1. HgGa2Po4 (I-42m), (101) surface, 11.0 Å film: DFT (r2SCAN) mean distance to the nearest neighbour 2.707 Å, distance between the film's outermost nuclei 10.17 Å, shortest distance between two atoms 2.614 Å
2. AlNaP2S6 (Fdd2, #43): DFT (r2SCAN) (remark: signs depend on the cell's orientation) second-harmonic coefficient (d33) 3.89 pm/V, second-harmonic coefficient (d31) -2.55 pm/V, second-harmonic coefficient (d32) 0.73 pm/V
3. MnNi2S6 (C2/m, #12): hybrid DFT (HSE06) calculated band gap 0.48 eV
4. Janus SnSeS: r2SCAN+rVV10 mean on site force constant (Sn) 161 N/m, mean on site force constant (Se) 118 N/m, mean on site force constant (S) 111 N/m
5. InP, +1.8% shear strain between [001] and [110]: HSEsol calculated band gap 1.39 eV; vs lab value: unstrained InP (zinc blende, F-43m): band gap = 1.34 eV (300 K)
6. Ta3O7F (Cmmm, #65), p-type transport: r2SCAN+SOC highest power factor over relaxation time (300 K) 17 ×10¹⁰ W/(m K² s), highest power factor over relaxation time (600 K) 30 ×10¹⁰ W/(m K² s), highest power factor over relaxation time (900 K) 44 ×10¹⁰ W/(m K² s)
7. Ba8Bi4O17 (P1): DFT (r2SCAN) gap slope with pressure -1.4 meV/GPa, calculated gap slope with log volume 0.11 eV, calculated least direct gap slope with log volume 3.61 eV, hydrostatic bulk modulus 76.2 GPa
8. Ba2BiTaO6 (C2/m), holes: HSE06+SOC Seebeck coefficient at 600 K (doping 1e+18 per cm³) 588 μV/K, Seebeck coefficient at 600 K (doping 1e+19 per cm³) 391 μV/K, Seebeck coefficient at 600 K (doping 1e+20 per cm³) 206 μV/K, Seebeck coefficient at 600 K (doping 1e+21 per cm³) 79 μV/K
9. Zr3Ag2OF12 (R-3m, #166): DFT (r2SCAN) distance to the next valence band 0.00 eV
10. Au3Sr (Pnma, #62): DFT (r2SCAN) unscreened plasma energy of free electrons 4.27 eV, least unscreened plasma energy over polarisations 3.55 eV, plasmonic quality −ε1/ε2 at 633 nm 0.40, sunlight absorbed by an opaque piece 41 %, daylight through a 10 nm film 39 %, width of hyperbolic range 0.00 eV
11. C2/m TiO(20-1) on Pm-3m SrTiO3(100): r2SCAN+rVV10 with HSE06 band edges (remark: this method failed a lab check: a barrier's change between two metals on one substrate) electron barrier 0.0931 eV, hole barrier 3.24 eV
12. In3Cu3Sr (Pmmn, #59): DFT (r2SCAN) colour CIELAB (L*) 81, colour CIELAB (a*) 7, colour CIELAB (b*) -1, colour CIELAB (C*) 7
13. C14H14ClN3O (P-1, #2): r2SCAN+rVV10 calculated band gap 3.70 eV
14. KUO3 (Pm-3m): r2SCAN+U elastic constant (C11) 301 GPa, elastic constant (C12) 67.9 GPa, elastic constant (C44) 51.3 GPa
15. ivsite (Na3HS2O8): DFT (r2SCAN) energy above hull 0.0 meV/atom, cohesive energy 4.24 eV/atom, density 2.43 g/cm³
16. GaRhRuV (F-43m, #216): DFT (r2SCAN) colour CIELAB (L*) 80, colour CIELAB (a*) 1, colour CIELAB (b*) 1, colour CIELAB (C*) 1
17. LaAgBiO (P4/nmm): DFT (r2SCAN) formation energy -1.75 eV per atom
18. Fm-3m Cu(111) on P212121 BeO2H2(101): r2SCAN+rVV10 (remark: this method failed a lab check: work of separation) work of separation 0.508 J/m²
19. InBa2SbO6 (Fm-3m, #225), point defect N_O: r2SCAN with HSE06 band edges zero phonon line (hole capture at charge -1) 2.34 eV, relaxation energy (hole capture at charge -1) 0.86 eV, mean phonon energy (hole capture at charge -1) 48 meV, lower bound on the Huang Rhys factor (hole capture at charge -1) 17.9, classical barrier to nonradiative capture (hole capture at charge -1) 0.64 eV, emission peak if radiative (hole capture at charge -1) 1.48 eV
20. Al0.9La0.1 glass: DFT (r2SCAN) (remark: a learned potential made the glass) density 3.33 g/cm³
21. Zn2SnCdTe4 (I-4, #82): vdW-DF2 formation energy -0.37 eV per atom
22. HgCu2GeSe2S2 (Fmm2, #42): DFT (r2SCAN) shear modulus 26.0 GPa, Young's modulus 69.3 GPa, Poisson ratio 0.33, density 6.00 g/cm³, hydrostatic bulk modulus 68.7 GPa, universal anisotropy index 0.89
23. KCs2Sb2Cl9 (P-3m1, #164): r2SCAN+rVV10 energy above hull 22 meV/atom, cohesive energy 3.09 eV/atom, density 3.27 g/cm³, formation energy with spin-orbit coupling -1.665 eV/atom
24. GeBi2Te4 (I-4m2): DFT (PBEsol) formation energy -0.05 eV per atom; vs lab value: GeBi2Te4 (alloy, R-3m): formation enthalpy = -114 kJ/mol (quantitative DTA)
25. IrMn2 (Pnma, #62): DFT (r2SCAN) elastic constant (C11) 341 GPa, elastic constant (C12) 108 GPa, elastic constant (C13) 38.9 GPa, elastic constant (C22) 233 GPa, elastic constant (C23) 109 GPa, elastic constant (C33) 336 GPa
26. RuZrCaO6 (0001) (P-31c, #163), terminated by half a layer of Ca over 3 O: DFT (r2SCAN) outer atoms move out from slab middle (Ca) -1.41 Å
27. FeCsCl4 (Pnma, #62): r2SCAN+U+rVV10 electron density of states mass 23 m_e, effective density of conduction states at 300 K 2.7e+21 per cm³, distance to the next conduction band of its spin 0.00 eV, hole mass 2.1 m_e, hole density of states mass 4.7 m_e, effective density of valence states at 300 K 2.5e+20 per cm³
28. GaTi2ZrC (P4/mmm, #123): DFT (r2SCAN) mean Bader charge (Zr) 1.42 e, mean Bader charge (Ti) 1.26 e, mean Bader charge (Ga) -1.60 e, mean Bader charge (C) -2.35 e
29. amorphous Se81Ge19: r2SCAN+rVV10 (remark: a learned potential made the glass) mean Born charge (Ge) 2.35 e, mean Born charge (Se) -0.55 e
30. AcY2Rb3Te6 (C2/m, #12): r2SCAN+rVV10 energy above hull 11 meV/atom, cohesive energy 4.19 eV/atom, density 5.08 g/cm³, formation energy with spin-orbit coupling -1.676 eV/atom
31. Ga3AuV12 (Pmmm, #47): DFT (r2SCAN) states at Fermi level with spin-orbit coupling 0.95 per eV per atom
32. CuK5Sb2 (R-3m, #166), at 300 K: r2SCAN+rVV10 frequency below which heat is carried in 100 nm grains (50%) 32 cm-1, frequency below which heat is carried in 100 nm grains (90%) 83 cm-1